Computed values

- Ti<sub>8</sub>CN<sub>7</sub> (Fm-3m, No. 225): DFT-r2SCAN pressure dependence ∂ν<sub>i</sub>/∂P of the highest-frequency vibration 2.9 cm-1/GPa, Gruneisen parameter of the highest phonon mode 1.25, minimum Grüneisen coefficient of vibrational modes with wavenumbers of at least 50 cm-1 1.18, B 292 GPa
- Fm-3m NdSb (100) on P4/nmm TmOI (001): r2SCAN+rVV10 with HSE06 band edges (remark: this method failed a lab check: a barrier's change between two metals on one substrate; 4f levels left out) barrier height Φ<sub>Bn</sub> 1.18 eV, barrier height Φ<sub>Bp</sub> 2.83 eV
- Ca<sub>2</sub>MgCu<sub>3</sub> (P6<sub>3</sub>/mmc, No. 194): DFT-r2SCAN real dielectric function ε<sub>1</sub>(633 nm) -14, imaginary permittivity ε″ at 633 nm 6.0
- CsK<sub>2</sub>Mn<sub>3</sub>(P<sub>2</sub>O<sub>7</sub>)<sub>2</sub>Cl (P2/c, No. 13): r2SCAN+U highest spin moment in any atom-centred sphere 4.26 Bohr magnetons
- Ba2Pd2Pt (Immm): DFT-r2SCAN real dielectric function ε<sub>1</sub>(633 nm) 4.4, imaginary permittivity ε″ at 633 nm 12
- Ce2Ir5B2 (R-3m): DFT-r2SCAN atomic volume 15.2 A^3/atom; vs observed: volume = 15.16 Å³/atom (diffraction)
- CdAlBiSe (P3m1, No. 156): r2SCAN+D4 (remark: with spin-orbit coupling) energy above the convex hull of competing phases 54 meV per atom
- monolayer GaS on Sb(0001): r2SCAN+rVV10 unrelaxed work of separation W<sub>sep</sub> 0.201 J/m^2, interlayer distance 3.575 Å, WF of the contact 4.210 eV, ΔE<sub>vac</sub> on adding the sheet -0.079 eV
- gallium monosulfide (GaS) (R3m, No. 160), T = 300 K: r2SCAN+rVV10 ω at 50% κ<sub>ph</sub> accumulation 72 cm^-1, ω at 90% κ<sub>ph</sub> accumulation 133 cm^-1
- C<sub>16</sub>H<sub>12</sub>FIO<sub>3</sub>S (P-1, No. 2): r2SCAN+rVV10 average Bader volume of C 10.3 Å³, average Bader volume of H 6.5 Å³, average Bader volume of O 16.6 Å³, average Bader volume of S 6.8 Å³, average Bader volume of I 46.6 Å³, average Bader volume of F 16.9 Å³
- BaSrCa<sub>2</sub>Te<sub>4</sub> (P2/m, No. 10): r2SCAN+rVV10 root-mean-square displacement of Ba along one axis at 0 K 0.040 Å, root-mean-square displacement of Sr along one axis at 0 K 0.046 Å, root-mean-square displacement of Ca along one axis at 0 K 0.056 Å, root-mean-square displacement of Te along one axis at 0 K 0.041 Å
- hafnium zirconate (HfZrO<sub>4</sub>) (Pc, No. 7), (Mg<sub>Hf</sub>–Sc<sub>Hf</sub>) defect complex, ordered alloy: DFT-r2SCAN (remark: the host may rearrange around Mg_Hf–Sc_Hf(0)) (0/1−) level relative to the valence band maximum 0.20 eV
- LiTl<sub>2</sub>SbSe<sub>4</sub> (I-4, No. 82): r2SCAN+rVV10 shifted to the HSE06 gap calculated offset of the absorption onset above the band gap 0.15 eV, photon energy at which the direct absorption coefficient reaches 10 μm⁻¹ 2.26 eV, α<sub>direct</sub> at λ = 589 nm 4.1 per μm, theoretical maximum power conversion efficiency of a 0.5 μm thick solar cell from direct absorption 20.9 %
- Sr<sub>2</sub>P (Cmce, No. 64): r2SCAN+rVV10 formation enthalpy -1.00 eV atom⁻¹
- Pb<sub>2</sub>Ti<sub>3</sub>O<sub>8</sub> (C2/m, No. 12): r2SCAN with independent particles and HSE06's gap, at long wavelengths independent-particle birefringence Δn in the long-wavelength limit 0.106, independent-particle refractive index in the long-wavelength limit 2.25
- barium tetragermanate (BaGe<sub>4</sub>O<sub>9</sub>) (P321, No. 150), point defect Al<sub>Ge</sub>, Wyck. 1a, frac. coords. 0 0 0: DFT-HSE06 (remark: The perfect crystal gains by a distortion that a defect or a carrier set off in another calculation, so it is probably unstable at 0 K, and these numbers are for the undistorted form) no-phonon line energy for electron trapping by the defect in charge state 0 4.25 eV, relaxation energy for electron capture in charge state 0 1.38 eV, average vibrational quantum for electron capture by a centre of charge 0 59 meV, Huang–Rhys factor (lower bound) for electron capture in the 0 charge state 23.2, classical electron capture barrier for charge state 0 1.49 eV, luminescence band maximum for radiative capture of an electron by the defect with charge 0 2.87 eV